Calculated properties

| Compound | Symmetry | System | Method | Remark | Result | experiment |
|---|---|---|---|---|---|---|
| CrNdAsO | P4/nmm | - | r²SCAN | - | C11 135 GPa; C12 63.8 GPa; C13 61.7 GPa; C33 101 GPa; C44 43.2 GPa; C66 57.0 GPa | - |
| Ir3S8 | R-3 | arsenic replacing sulfur (As(S)) (3-fold site), sublattice concentration 1/24 | LDA | - | density of electronic states g(E) within roughly 0.4 eV on either side of the Fermi level 0.239 states/eV per atom | - |
| AuCu | C2/m | - | r²SCAN | - | V/N 14.5 A^3/atom | AuCu (P4/mmm): volume = 14.39 Å³/atom (diffraction) |
| CoNbB | Pnma | - | r²SCAN | - | niobium 4d density of states at the Fermi energy per eV per niobium atom 0.68; cobalt 3d density of states at the Fermi energy per eV per cobalt atom 1.05; boron 2p density of states at the Fermi energy per eV per boron atom 0.20 | - |
| BN | - | Cr migration by the interstitial mechanism, zinc-blende, charge +2, unpaired electrons: 2 | HSE | this method missed its lab check | E_mig for diffusion in three dimensions 2.34 eV | - |
| ordered Sb2STe1.5Se0.5 | Pm | - | rVV10 | - | E_f -0.24 eV/atom | - |
| VCoO3 | P-1 | temperature: 300 K | r2SCAN+U | - | frequency at 50% cumulative lattice thermal conductivity for 100 nm grains 109 cm⁻¹; frequency at 90% cumulative lattice thermal conductivity for 100 nm grains 269 cm⁻¹ | - |
| YPSe3S | P-1 | - | r2SCAN+rVV10 | - | Y a-axis RMS displacement at 298 K 0.105 Å; Y rms displacement from equilibrium along b, ⟨u_b²⟩^(1/2), at 298 K 0.121 Å; rms thermal displacement of Y atoms parallel to c at 298 K 0.141 Å; P a-axis RMS displacement at 298 K 0.104 Å; P rms displacement from equilibrium along b, ⟨u_b²⟩^(1/2), at 298 K 0.108 Å; rms thermal displacement of P atoms parallel to c at 298 K 0.130 Å | - |
| C12H10ClNO2Ru | P-1 | - | r2SCAN+rVV10 | - | energy above hull (E_hull) 227 meV per atom; cohesive energy of the solid 5.17 eV/atom; density ρ 2.09 g/cm3 | - |
| AgCa6Si2 | Immm | - | r²SCAN | - | resistivity × MFP, worst axis 114 ×10⁻¹⁶ Ω m²; spin polarisation of the current 10 % | - |
| MoZr3 | Imm2 | - | r²SCAN | - | principal EFG component Vzz at the Mo site 7.23 ×10²¹ V/m²; (Vxx − Vyy)/Vzz at the Mo site 0.23; abs(CQ) for Mo 3.84 MHz; max. NQR freq. (Mo) 1.14 MHz | - |
| YZn(110) [Pm-3m] on top of GaAs(110) [F-43m] | - | - | r2SCAN+rVV10 | this method failed a lab check: work of separation | work of separation 1.89 J/m^2 | - |